Computed values

crystal & space group & case & functional & remark & result & experimental value \\
\hline
BeZnSi2P4 & I-4 & - & PBEsol & doubtful & total (electronic + ionic) dielectric constant 11.7 & - \\
Ba7Zr(BO3)6 & R-3, rhombohedral & zirconium on the barium site, 3a position (0, 0, 0), optimal growth conditions for forming this defect & r²SCAN with HSE06 band edges & further charges may be stable & formation energy E_f of the defect with charge +2 for a Fermi level at the top of the valence band -6.94 eV & - \\
CuAlO2 & P63/mmc, hexagonal & - & r²SCAN+U & - & 4-phonon to total scattering rate ratio τ_4ph⁻¹/τ_tot⁻¹ for heat-carrying modes (phonon BTE, r2SCAN+U, 300 K) 7.1 % & - \\
ordered HgTa0.5Nb0.5HS2 & P-6m2, hexagonal & - & r²SCAN+rVV10 & - & ρ_calc 7.51 g/cm³; energy above the lowest-energy combination of other phases 23 meV per atom; crystal binding energy relative to isolated atoms 4.14 eV/atom & - \\
MnCo2Ga3 & P4/mmm & neutral Co vacancy, 24-atom cell, from the pure elements & r2SCAN & doubtful & defect formation enthalpy ΔHf 0.15 eV & - \\
kagome-staircase Mn3V2O8 & - & at T = 600 K & r²SCAN+U & - & κph 2.3 W/mK; κ_lat without phonon-isotope scattering 2.3 W/mK; κ_lat (grain size 100 nm) 1.9 W/mK; phonon thermal diffusivity 0.71 mm²/s; CV per unit volume 3.21 MJ/(m³ K); anharmonic phonon linewidth as a percentage of phonon frequency (weighted by heat capacity) 6.0 & - \\
melt-quenched amorphous Se44As31Ge25 & - & - & r²SCAN+rVV10 & a learned potential made the glass; this method failed its lab check; its conductivities tend to be low & AF thermal conductivity at 100 K 0.142 W/mK; AF thermal conductivity at 150 K 0.152 W/mK; AF thermal conductivity at 200 K 0.157 W/mK; AF thermal conductivity at 250 K 0.159 W/mK; AF thermal conductivity at 400 K 0.161 W/mK; AF thermal conductivity at 500 K 0.162 W/mK & - \\
HfTi3Ir4GeSb3 & R3m & - & r2SCAN & - & volume 19.2 Å3/atom & - \\
Sb2SeTe2 & - & atomically thin sheet & r2SCAN & - & electron affinity 4.55 eV & - \\
MgS2O7 & P-1, triclinic & positive charge carriers (holes) & r²SCAN + SOC & The holes are so heavy that they may hop rather than move in bands, which the calculation assumes & Seebeck coefficient at room temperature and a carrier concentration of 1e+18 cm⁻³ 750 uV/K; Seebeck coefficient at room temperature and a carrier concentration of 1e+19 cm⁻³ 551 uV/K; Seebeck coefficient at room temperature and a carrier concentration of 1e+20 cm⁻³ 352 uV/K; Seebeck coefficient at room temperature and a carrier concentration of 1e+21 cm⁻³ 147 uV/K & - \\
Ag5Au6Al & Cmmm, orthorhombic & - & r2SCAN & - & stiffness matrix element C11 147 GPa; stiffness matrix element C12 111 GPa; stiffness matrix element C13 126 GPa; stiffness matrix element C22 147 GPa; stiffness matrix element C23 122 GPa; stiffness matrix element C33 148 GPa & - \\
YTeCl & Pmmn & - & HSE06 & - & theoretical Eg (direct) 2.21 eV; theoretical band-gap energy (incl. SOC) 1.79 eV; theoretical minimum direct band gap with spin-orbit coupling 2.10 eV & - \\
SiSeS & Pna21 & - & HSE06 & - & theoretical band gap Eg 3.44 eV & - \\
TlCdGeBr5 & C2/c, monoclinic & - & r²SCAN+rVV10 & - & main component Vzz of the EFG tensor at Tl 12.5 ×10²¹ V/m²; EFG asymmetry parameter η at the Tl site 0.17; main component Vzz of the EFG tensor at Cd -4.63 ×10²¹ V/m²; EFG asymmetry parameter η at the Cd site 0.25; main component Vzz of the EFG tensor at Ge -4.71 ×10²¹ V/m²; EFG asymmetry parameter η at the Ge site 0.13 & - \\
GdY3Fe4O12 & Pm, monoclinic & - & r²SCAN+U & the magnetic order is undecided & net spin moment 0.35 μ_B/atom & - \\
Ba2Ag4BiAs3 & P-4m2 & - & r²SCAN+rVV10 & - & enthalpy of formation -0.55 eV/atom & - \\
Ca4IrAg & C2/c, monoclinic & - & r2SCAN & - & main component Vzz of the EFG tensor at Ag 3.10 ×10²¹ V/m²; EFG asymmetry parameter η at the Ag site 0.79 & - \\
LuOs2Al2B & P4/mmm, tetragonal & - & rev-vdW-DF2+U & without LO-TO splitting & highest-frequency Γ mode without LO–TO splitting 660 cm^-1 & - \\
Mg(ClO2)2·6H2O & P42/nmc & - & r²SCAN+rVV10 & - & enthalpy of formation -0.99 eV/atom & - \\
BeZnSn2As4 & I-42m & - & r2SCAN & - & rms displacement of As along c at 298 K 0.088 Å; root-mean-square displacement of arsenic perpendicular to the c axis at 298 K 0.089 Å & - \\
BaSrZnGa & R3m, rhombohedral & - & r²SCAN+rVV10 & - & plasma frequency ωp 2.20 eV; rms electron group velocity at EF 3.55 ×10⁵ m/s; figure of merit ρ0λ 40.9 ×10⁻¹⁶ Ω m²; minimum plasma frequency 1.55 eV; maximum plasma frequency 2.45 eV; resistivity scaling figure of merit ρλ for the best axis 33.9 ×10⁻¹⁶ Ω m² & - \\
Sr2YGaS5 & Cmc21, orthorhombic & - & r2SCAN & without LO-TO splitting & highest-frequency Γ mode without LO–TO splitting 403 cm^-1 & - \\
Hf2NiPt5 & Pbam, orthorhombic & - & r2SCAN & - & Hf 5d partial density of states at the Fermi level per eV per Hf atom 0.033; Ni 3d partial density of states at the Fermi level per eV per Ni atom 0.049; Pt 5d partial density of states at the Fermi level per eV per Pt atom 0.021 & - \\
Sr2Co2O5 & Pm, monoclinic & - & HSE06 & - & maximum absolute local magnetic moment on Co (atomic-sphere integration) 3.03 μ_B; maximum absolute local magnetic moment on O (atomic-sphere integration) 0.39 μ_B & SrCoO2.5 (Ima2): ordered moment = 3.12 μB (for Co, give or take 0.13, the larger of two, on the octahedral site, at 10 K, by neutron diffraction, on a powder) \\